Calculated properties

| Crystal | Space group | System | Method | Remark | Result | lab value |
|---|---|---|---|---|---|---|
| α-ThSi₂ | - | - | DFT-r2SCAN | - | volume 21 Å³ per atom | volume 20.35 Å³/atom (diffraction) |
| RbFe3V2O10 | R3 | - | r2SCAN+U | - | ρ 3.49 g cm⁻³; ΔE vs. competing phases 76 meV per atom | - |
| Li₂AgZrF₈ | I4̄ | - | DFT-r2SCAN | - | ΔE_hull 42 meV per atom; cohesive energy per atom 4.62 eV/atom; ρ 4.42 g cm⁻³ | - |
| ScPd₄AlGa₂ | P4/mmm | - | DFT-HSE06 | without LO-TO splitting | maximum zone-center phonon frequency (no LO-TO splitting) 264 cm⁻¹ | - |
| Sr₂PbZrO₆ | P2₁/c | - | DFT-r2SCAN | - | centroid of the Sr-projected phonon DOS 130 cm⁻¹; centroid of the Pb-projected phonon DOS 148 cm⁻¹; centroid of the Zr-projected phonon DOS 229 cm⁻¹; centroid of the O-projected phonon DOS 367 cm⁻¹ | - |
| C₁₇H₁₉MnO₂ | P1̄ | - | r2SCAN+rVV10 | - | ΔE_hull 194 meV per atom; cohesive energy per atom 4.87 eV/atom; ρ 1.54 g cm⁻³ | - |
| Pt₃Cu₂Zn | P3̄m1 | - | DFT-r2SCAN | - | Bader partial charge averaged over Pt sites -0.50 e; Bader partial charge averaged over Cu sites 0.40 e; Bader partial charge averaged over Zn sites 0.70 e | - |
| Sr₂Nb₂O₇ | Cmcm | hole transport | r2SCAN + spin-orbit coupling | - | thermoelectric power at 300 K and a carrier density of 1e+18 cm⁻³ 715 μV K⁻¹; thermoelectric power at 300 K and a carrier density of 1e+19 cm⁻³ 517 μV K⁻¹; thermoelectric power at 300 K and a carrier density of 1e+20 cm⁻³ 318 μV K⁻¹; thermoelectric power at 300 K and a carrier density of 1e+21 cm⁻³ 119 μV K⁻¹ | - |
| NaLuAg₂Cl₆ | R3 | under 6 GPa | DFT-PBEsol | - | second-order elastic constant C33 71.23 GPa; second-order elastic constant C44 2.33 GPa; ν (Hill average) 0.477; longitudinal sound velocity v_l (polycrystalline) 3.573 km/s | - |
| TeS2 | R-3m | - | r2SCAN+rVV10 | has imaginary modes; without LO-TO splitting | maximum zone-center phonon frequency (no LO-TO splitting) 296 cm⁻¹ | - |
| In₂PBi | R3m | - | HSE03 | - | volume 32 Å³ per atom | - |
| BaAs₃ | C2/m | (110)-oriented surface, terminated by half a plane of As, with Ba beneath | r2SCAN+rVV10 | - | work function 3.0 eV | - |
| CuInGa₄O₈ | F4̄3m | - | DFT-PBEsol | - | highest Gamma-point phonon wavenumber of the calculated cell 695.0 cm⁻¹; maximum local spin moment 0.071 μB; ν (Hill average) 0.361; longitudinal sound velocity v_l (polycrystalline) 6.195 km/s; aggregate shear-wave velocity V_S 2.889 km/s; Debye temperature derived from elastic moduli 437.0 K | - |
| C₁₈H₁₂N₄ | P1̄ | - | r2SCAN+rVV10 | - | effective mass of holes at an angle of 19° to [11̄1̄] 0.32 m₀; effective mass of holes at an angle of 5° to [111] 3.0 m₀ | - |
| LiIrF₆ | R3̄ | - | DFT-HSE06 | - | computed E_g 1.9 eV | - |
| Sm₄SbSe₃ | I4/mmm | - | DFT-HSE06 | - | computed E_g 0.0 eV | - |
| PbBi2SnO6 | R3 | - | DFT-PBEsol | - | CBM effective mass 0.82 m₀ | - |
| RbScGeBr₆ | P312 | - | r2SCAN+rVV10 | - | electric field gradient V_zz at Rb -1.68 ×10²¹ V/m²; η_Q(Rb) 0.00; Rb NQCC (absolute value) 5.44 MHz; Rb NQR frequency ν_NQR (highest line) 2.72 MHz; electric field gradient V_zz at Sc -0.24 ×10²¹ V/m²; η_Q(Sc) 0.00 | - |
| HgPtCl₆ | C2/m | isolated sheet, 1-layer slab | rVV10 | - | computed E_g 1.0 eV | - |
| Ga2Al2As3Sb | Cmm2 | +3% uniaxial strain along [010], other dimensions held | MACE-MPA-0 (machine-learned potential) | without LO-TO splitting | maximum zone-center phonon frequency (no LO-TO splitting) 310 cm⁻¹ | - |
| rhombohedral LaFeO₃ | - | - | r2SCAN+U | - | magnetic moment 0.0 μ_B/atom | LaFeO3 (orthorhombic perovskite, Pnma): saturation moment per atom 0.0088 μB (single crystal, in a saturating field, weak ferromagnetic moment of canted antiferromagnet, bulk) |
| Ca3GaGe2 | Pnma | - | DFT-r2SCAN | - | per-atom electron population of the occupied Ge(4p) states 3.8; occupied Ge 4p band centre relative to E_F -1.88 eV | - |
| CdZn₄Te₄Se | Imm2 | substitutional vanadium on the Zn site, 4d position, fractional coordinates 0, 0.4, 0.03, optimal growth conditions for forming this defect | r2SCAN+rVV10 with HSE06 band edges | - | E_f(q = +2, E_F = E_VBM) 1.07 eV; E_f(q = +1, E_F = E_VBM) 0.45 eV; E_f(q = 0, E_F = E_VBM) 1.31 eV; E_f(q = -1, E_F = E_VBM) 3.51 eV; E_f(q = -2, E_F = E_VBM) 5.98 eV | - |
| amorphous TiO2 | - | O vacancy, mean over sites, Fermi level at the valence band's top, against O2 molecules | DFT-r2SCAN | the same calculation in HSE06 failed its lab check; a learned potential made the glass | defect formation enthalpy in charge state +2 -1.63 eV; defect formation enthalpy in charge state 0 4.07 eV | - |
| Y₂CrO₆ | I4̄2m | - | DFT-r2SCAN | - | ΔE_hull 8 meV per atom; cohesive energy per atom 6.20 eV/atom; ρ 4.45 g cm⁻³ | - |
| InGaP₂(100) [zincblende (110)]/AgAlSe₂(110) heterostructure, coincidence cell 2 | - | - | r2SCAN+rVV10 with dielectric-dependent hybrid r2SCAN band edges | this method missed its lab check | valence band offset ΔE_v (positive if lower in the substrate) 1.00 eV; conduction band offset ΔE_c (positive if lower in the substrate) 0.12 eV | - |
| Ti₄VGe₃ | I4/mcm | - | r2SCAN+DMFT at 600 K with a fixed double counting | - | magnetic-ion share of the DMFT DOS at the gap edge where that share is smaller (0 if gapless or if a wide band sets the gap) 0.00 % | - |
| Y₂ReB₆ | Pbam | - | DFT-r2SCAN | - | ε″ (interband, 3 eV) 13; ε″ (interband, 5 eV) 10 | - |
| HgCd₂SSe₂ | P3m1 | - | DFT-HSE06 | - | computed E_g 0.8 eV | - |
| ScTaAg | P4/nmm | - | DFT-r2SCAN | - | density of states at the Fermi level 0.59 per eV per atom | - |
| BaY₂MnS₅ | I4/mcm | for T = 300 K | DFT-r2SCAN | - | cubic-to-harmonic force ratio in percent at classical thermal displacements 18; percent of heat-carrying phonon scattering due to four-phonon processes 11; Wigner coherence term as a percentage of total κ_L 29 | - |
| Sb₄S₃ | Pnma | - | r2SCAN+D3, from the elastic constants | - | polycrystalline longitudinal sound velocity 2.12 km/s; shear-wave speed in the polycrystal 1.22 km/s; Θ_D (elastic) 127 K | - |